First-principles data

[DFT (r2SCAN)] La2AlSi (Amm2): elastic constant (C44) = 33.6 GPa, elastic constant (C55) = 25.8 GPa, elastic constant (C66) = 58.6 GPa
[HSE06+SOC] LiRh2Si2 (P4/mbm, no. 127), p-type carriers: Seebeck coefficient at 300 K (doping 1e+18 per cm³) = 1 μV/K, Seebeck coefficient at 300 K (doping 1e+19 per cm³) = 1 μV/K, Seebeck coefficient at 300 K (doping 1e+20 per cm³) = 1 μV/K, Seebeck coefficient at 300 K (doping 1e+21 per cm³) = 2 μV/K
[DFT (r2SCAN)] fluorite EuF2, (110) face, outermost layer EuF2, subsurface EuF2: moment within spheres of topmost atoms (Eu) = 6.74 μB
[r²SCAN+rVV10 with HSE06 band edges] K2Mg2AsP (P4mm, no. 99), vacancy on the K sublattice, site 1a at 0 0 0, in the growth that favours it most: formation energy with Fermi level in mid gap = 0.32 eV
[hybrid DFT (HSE06)] Fe2VSe4 (C2/m): mean electron mass = 0.38 electron masses
[HSE12] Mn3Fe3Co2 (Pmm2), 1 + 1 superlattice (remark: doubtful: the average over energy may be far from the value at the Fermi level itself, and can even change the other way): density of states within about 0.4 eV of the Fermi level = 0.482 states/eV per atom
[r²SCAN+rVV10] PtF5 (C2/c, no. 15): volume = 12.5 Å³ per atom [measured: PtF5 (P21/c): volume = 14.00 Å³/atom (293 K, diffraction)]
[DFT (r2SCAN)] BaAl3Ge2 (C2/m, no. 12): field gradient Vzz (Ba) = -3.11 ×10²¹ V/m², field gradient's asymmetry (Ba) = 0.42, quadrupole coupling size (Ba) = 17.8 MHz, highest NQR line (Ba) = 9.14 MHz
[r²SCAN+SOC] Sr3GaP3 (Cmce, no. 64), conduction-band electrons (remark: The undoped crystal's own electrons and holes change the coefficient by 10 μV/K or more up to 10¹⁸ per cm³ at 900 K, and the second set's often at heavier doping and lower temperature too. Those values hang on the gap, and on giving electrons and holes the same relaxation time. r2SCAN usually makes a gap too narrow. HSE06 gives these bands a gap of 1.37 eV): highest power factor over relaxation time (with a coefficient of at least 100 microvolt per K, 300 K) = 2.9 ×10¹⁰ W/(m K² s), highest power factor over relaxation time (with a coefficient of at least 100 microvolt per K, 600 K) = 9.1 ×10¹⁰ W/(m K² s)
[DFT (r2SCAN)] K2PbO3 (P6_3/mcm, no. 193): energy above hull = 0.0 meV/atom, cohesive energy = 3.58 eV/atom, density = 5.70 g/cm³, formation energy with spin-orbit coupling = -1.361 eV/atom
[r²SCAN+SOC] LiBa2GaS4 (P2_1/m, no. 11), conduction-band electrons: highest power factor over relaxation time (300 K) = 3.1 ×10¹⁰ W/(m K² s), highest power factor over relaxation time (600 K) = 8.8 ×10¹⁰ W/(m K² s), highest power factor over relaxation time (900 K) = 18 ×10¹⁰ W/(m K² s)
[r²SCAN+U+rVV10] Cr3O8 (C2/m, no. 12): energy of formation = -1.61 eV per atom
[r²SCAN+rVV10] LiAuIn2Se4 (I-42m, no. 121): mean electron mass = 0.13 electron masses
[DFT (r2SCAN)] Mg4NiIn (C2/c, no. 15): mean Bader charge (Mg) = 1.40 e, mean Bader charge (Ni) = -2.95 e, mean Bader charge (In) = -2.65 e
[r²SCAN+SOC] Hg4Te3Se (Pmn2_1, no. 31) (remark: The undoped crystal's own electrons and holes change the coefficient by 10 μV/K or more up to 10¹⁹ per cm³ at 300 K, up to 10²⁰ at 600 K and up to 10²⁰ at 900 K, and the second set's often at heavier doping and lower temperature too. Those values, of which some even have their sign reversed, hang on the gap, and on giving electrons and holes the same relaxation time. r2SCAN usually makes a gap too narrow. HSE06 gives these bands no gap): undoped carriers of each sign (300 K) = 2.2e+18 per cm³, undoped carriers of each sign (600 K) = 7.4e+18 per cm³, undoped carriers of each sign (900 K) = 1.5e+19 per cm³
[DFT (r2SCAN)] ZrCo5B2 (Immm): interband ε2 (3 eV) = 16, interband ε2 (5 eV) = 8.1